Simulation summary

Task: estimate the MACE-MPA-0 (machine-learned potential) result for MoSi2-type Ti2Pd (I4/mmm).
Answer: lowest optical phonon at the zone centre (negative if imaginary) 152.1 cm⁻¹

Task: estimate the MS2 result for Heusler LuNi$_{2}$Sn.
Answer: density of states within about 0.2 eV of the Fermi level 0.632 states/eV per atom and mean Fermi velocity 3.975 10⁵ m/s

Task: estimate the r²SCAN result for Be$_{2}$SiON$_{2}$ (I$\bar{4}$m2, No. 119).
Answer: density 3.18 g/cm³, energy above competing phases 31 meV/atom and cohesive energy 6.01 eV/atom

Q: What does r2SCAN+rVV10 give for AgAl2Cl7 (C2)?
A: The volume is 25.8 Å³ per atom.

Q: What does r²SCAN give for Tl2Te3 (Cmcm)?
A: The formation energy is -0.19 eV per atom.
Experimentally, Tl2Te3 (C2/c) has a formation enthalpy of -90.2 kJ/mol, or -0.187 eV per atom (at 298 K, by electromotive force measurements).

Q: What does r2SCAN+rVV10 give for γ-silver iodide?
A: The net magnetic moment is 0.00 μB per atom.

Task: estimate the r²SCAN result for Rb$_{2}$NbOCl$_{5}$ (Pc, No. 7).
Answer: density 2.99 g/cm³, energy above competing phases -2 meV/atom and cohesive energy 4.02 eV/atom

Task: estimate the GGA-PBE result for PbLaTe (P4/nmm).
Answer: calculated band gap 0.00 eV

Task: estimate the GGA-PBE result for the (11$\bar{2}$0) facet of LiCrPBr (P3m1, No. 156) (7.0 Å thick film).
Answer: net magnetic moment 0.75 μB per atom

Q: What does GGA-PBE give for hexagonal tungsten carbide (under uniaxial strain of +2.4% in the [0001] direction)?
A: The density of states within about 0.2 eV of the Fermi level is 0.136 states/eV per atom, the Drude plasma energy (mean over directions) is 3.051 eV, the Drude plasma energy (in the basal plane) is 2.782 eV, the Drude plasma energy (along c) is 3.527 eV, the resistivity times mean free path, ρλ (mean over directions) is 29.10 10⁻¹⁶ Ω m² and the resistivity times mean free path, ρλ (in the basal plane) is 32.57 10⁻¹⁶ Ω m².

Q: What does HSEsol give for AlGa3Sb4 (P-43m) (remark: doubtful: it includes the strain energy of another functional's geometry)?
A: The energy of mixing from GaSb and AlSb in the F-43m structure is 1.893 meV/atom.

Q: What does r2SCAN+rVV10 give for Si2O3ClF (Pmn21)?
A: The exfoliation energy is 12.1 meV/Å², the depth of a free layer's highest filled level below the vacuum's is 8.54 eV, the net moment of a free layer is 0 μB per nm², the calculated excess of a free layer's least direct gap over its band gap is 0.00 eV and the calculated excess of a free layer's band gap over the crystal's is 0.30 eV.

Task: estimate the GGA-PBEsol result for PbGeZrTiO6 (Pmm2).
Answer: hole mass (harmonic mean over directions) 0.680 m_e

Task: estimate the PET-OMAD-S (machine-learned potential) result for GeSi$_{3}$ (R3m, No. 160).
Answer: shear modulus (Hill average) 48.00 GPa, Young's modulus (Hill average) 120.5 GPa, elastic constant C11 153.6 GPa, elastic constant C12 50.87 GPa, elastic constant C13 42.05 GPa and elastic constant C33 162.6 GPa

Task: estimate the r²SCAN result for BiSI (Pnma).
Answer: hole mass in the heaviest direction 3.36 mₑ, holes' distance to the next band at their edge 0.00 eV, electrons' least distance to the next band, among the states near their edge 0.00 eV, holes' least distance to the next band, among the states near their edge 0.00 eV and limited density-of-states mass of the electrons in r2SCAN 1.45 mₑ

Q: What does r2SCAN, from the Fermi surface give for Ti$_{4}$SnN$_{3}$ (P6$_{3}$/mmc, No. 194)?
A: The mean plasma frequency is 3.77 eV.